* alpha-NbO₂ (space group No. 88): r²SCAN formation energy from the elements -2.79 eV per atom [lab value: formation enthalpy = -2.75 eV/atom (298 K, thermochemical tables)]
* MnNi₃Zn₄ (space group No. 71): r²SCAN formation energy from the elements -0.20 eV per atom
* FeIrSb5Te (space group C2/m): PBEsol formation energy from the elements -0.24 eV per atom
* Cs₂ZnH₄ (space group No. 62): r²SCAN formation energy from the elements -0.34 eV per atom